Computed values

Within r2SCAN+rVV10, SrCaP2 (space group P-62m) is found to have a vibrational free energy at 50 K of 36 meV per atom, a vibrational free energy at 100 K of 33 meV per atom, a vibrational free energy at 200 K of 17 meV per atom, a vibrational free energy at 298 K of -10 meV per atom, a vibrational free energy at 600 K of -133 meV per atom and a vibrational free energy at 1000 K of -356 meV per atom.
Rb3AlO3 (space group P-1) was studied in DFT (r2SCAN), where its volume equals 20.6 Å^3/atom.
Electrons in orthorhombic WO₂Cl₂ (tungsten dichloride dioxide) (space group Pmc2₁) was studied in HSE06+SOC, where its thermopower S with 1e+18 carriers/cm³ at 600 K equals -589 uV/K, its thermopower S with 1e+19 carriers/cm³ at 600 K equals -391 uV/K, its thermopower S with 1e+20 carriers/cm³ at 600 K equals -194 uV/K and its thermopower S with 1e+21 carriers/cm³ at 600 K equals -47 uV/K.
Within hybrid DFT (HSE06), Cs4SnO4 (space group P21/c) is found to have an electronic dielectric constant of 3.06, a refr. index of 1.75, a birefringence Δn of 0.021, an optical reflectivity at photon energies below E_g of 0.074 and a high-frequency polarizability α_∞ of 22.1 Å³ per formula unit.
Within r2SCAN+U+rVV10, monoclinic Cl₆CsFePu (space group C2) is found to have a Fe spin moment magnitude (with SOC) of 3.61 μB, a Pu spin moment magnitude (with SOC) of 4.53 μB and a spin contribution to the total magnetic moment with SOC of 0.86 μB per formula unit.
hexagonal FeGaNd₃S₇ (space group P6₃) was studied in DFT (r2SCAN), where its volume equals 22.0 Å^3/atom. As measured, FeGaNd3S7 (P63) has a volume of 21.49 Å³/atom (293 K, diffraction).
Within r2SCAN+rVV10, hexagonal AsAuC₂Mn₄ (space group P-6m2) is found to have a ΔH_f of -0.14 eV atom⁻¹.
Within DFT (r2SCAN), tetragonal LaNi₂Si₂ (space group I4/mmm) is found to have an unscreened Drude plasma energy of 4.70 eV, a lowest principal unscreened plasma frequency of 4.38 eV, a position of the lowest plasmon resonance of 15.31 eV, a solar energy absorption of an opaque layer of 46 %, a daylight transmittance of a 10 nm film of 37 % and a width of the photon-energy range with hyperbolic dispersion of 0.00 eV.
a-HfSiO₄ covered by PbSc was studied in DFT (r2SCAN) (remark: a learned potential made the glass; this method failed a lab check: effective work function on HfO₂), where its eWF equals 3.799 eV.
Within DFT (r2SCAN), tetragonal C₂Mn₇V (space group P4/mmm) is found to have a volume of 12.6 Å^3/atom.
Within r2SCAN+rVV10, tetragonal HgOPb (space group P4/nmm) is found to have a ρλ figure of merit along the worst transport axis of 436 ×10⁻¹⁶ Ω m².
Within DFT (r2SCAN), the Ca_Al-Zn_Al associate in wurtzite aluminum nitride is found to have a lowest energy found at a separation of 4.37 Å relative to the nearest-neighbor pair (charge state -2) of -0.20 eV.
a (0 1 0)-oriented orthorhombic Ca₃Ge₅Y₂ surface (space group Cmcm) (another cut of the same face) was studied in DFT (r2SCAN), where its E_surf equals 0.54 J/m^2.
Within DFT-PBEsol, orthorhombic Ag₂CuSnTe₄ (space group Fmm2) is found to have a volume of 29.9 Å^3/atom.
KNaTl2O2 (space group Cm) was studied in DFT (r2SCAN), where its valence-band hole effective mass at an angle of 27° to the reciprocal axis c* equals 1.1 m0, its hole mass along the b-axis equals 1.9 m0 and its m_h* at 5° from [10−1] equals 2.4 m0.
Within DFT (r2SCAN), orthorhombic NiSi₃Y₂ (space group Fmmm) is found to have a mean Bader atomic volume of yttrium of 15.3 Å^3, a mean Bader atomic volume of nickel of 18.0 Å^3 and a mean Bader atomic volume of silicon of 20.7 Å^3.
Sc3Ru2Pd (space group P4/mmm) was studied in DFT (r2SCAN), where its volume equals 16.7 Å^3/atom.
Within r2SCAN with HSE06 band edges, a v_Ba center in rhombohedral AlB₃Ba₃O₉ (space group R-3) is found to have a PL FWHM (300 K, electron capture, initial charge -1) of 0.79 eV.
tetragonal FeOs (space group P4/nmm) was studied in DFT (r2SCAN), where its density ρ equals 15.65 g/cc, its formation energy ΔE_cp relative to the most competing phases equals 134 meV per atom, its crystal binding energy relative to isolated atoms equals 6.26 eV atom⁻¹ and its DOS at E_F equals 0.79 per eV per atom.
Holes in monoclinic FH₃KO₃P (space group P2₁/c) was studied in r2SCAN+SOC (remark: The holes are so heavy that they may hop rather than move in bands, which the calculation assumes), where its maximum PF/τ at 300 K equals 2.9 ×10¹⁰ W/(m K² s), its maximum PF/τ at 600 K equals 1.9 ×10¹⁰ W/(m K² s) and its maximum PF/τ at 900 K equals 1.5 ×10¹⁰ W/(m K² s).
Within DFT (r2SCAN), orthorhombic PdRh₂Zr₃ (space group Cmmm) is found to have a width of the photon-energy range with hyperbolic dispersion of 0.00 eV and an average interband contribution to Im(ε) in the 800–2500 nm range of 30.
Within r2SCAN+rVV10, a MnAl(001)/BaAgP(10-10) stack is found to have a shortest film–substrate distance of 2.36 Å and a potential step due to the interface dipole of 0.54 eV.
orthorhombic AuBa₂HfSe₅ (space group Cmc2₁) was studied in r2SCAN+rVV10 (remark: metallic, and in good metals electrons carry most of the heat), where its Pugh's ratio B/G equals 2.32, its longitudinal elastic wave velocity (v_l) equals 3.13 km s⁻¹, its v_t equals 1.64 km s⁻¹, its average acoustic velocity equals 1.83 km s⁻¹, its Debye temperature T_D equals 180 K and its κ_L,min equals 0.39 W/m-K.
Within hybrid DFT (HSE06), the S_C-Si_C associate in 4H-silicon carbide (space group P6₃mc) is found to have a binding energy (positive means attraction) for (S_C-Si_C)⁺² formed from S_C⁺² + Si_C⁰ of -0.01 eV, a binding energy (positive means attraction) for (S_C-Si_C)⁺¹ formed from S_C⁺¹ + Si_C⁰ of -0.03 eV and a binding energy (positive means attraction) for (S_C-Si_C)⁰ formed from S_C⁰ + Si_C⁰ of -0.02 eV.
monoclinic TaOBr₃ (tantalum oxytribromide) (space group C2/m) was studied in r2SCAN+rVV10, where its Ta-projected mean phonon frequency equals 151 1/cm, its O-projected mean phonon frequency equals 423 1/cm and its Br-projected mean phonon frequency equals 121 1/cm.
orthorhombic HfPS (space group Immm) was studied in DFT (r2SCAN), where its n(Hf 5d) per atom summed over filled states equals 2.9, its n(P 3p) per atom summed over filled states equals 3.6, its P 3p-band center vs. E_F (occupied states) equals -3.20 eV, its n(S 3p) per atom summed over filled states equals 4.6 and its S 3p-band center vs. E_F (occupied states) equals -3.54 eV.
Within DFT (r2SCAN), a neutral v_O center in triclinic BiGd₃O₇ (space group P-1) (Wyckoff position 2i (0.29, 0.07, 0.51), O-rich limit) is found to have a defect formation energy without geometry optimisation of 3.53 eV and a ΔM_net of 0.0 μB.
triclinic Al₁₆Li₁₆Se₃₉Zn₈ (space group P1) was studied in r2SCAN+rVV10, where its net magnetic moment μ equals 0.00 Bohr magnetons per atom.
cubic NbPtTi₂ (space group Fm-3m) was studied in hybrid DFT (HSE06), where its ΔH_f equals -0.57 eV atom⁻¹.
Within DFT (r2SCAN), a (1 1 2)-oriented tetragonal CoIr₃ surface (space group I4/mmm) (terminated by CoIr₃ over CoIr₃) is found to have a tensile surface stress τ averaged over in-plane directions of 3.8 N/m.
rock-salt lead selenide (space group Fm-3m) was studied in DFT (r2SCAN), where its density ρ equals 8.06 g/cc, its formation energy ΔE_cp relative to the most competing phases equals -370 meV per atom and its crystal binding energy relative to isolated atoms equals 3.35 eV atom⁻¹. In the lab, it shows a density of 8.26 g/cm³ (rock salt) and a cohesive energy of 523 kJ/mol (heats of formation).
CsAlSe2 (space group C2/c) was studied in PET-OMAD-S (machine-learned potential), where its ΔH_f equals -1.17 eV atom⁻¹.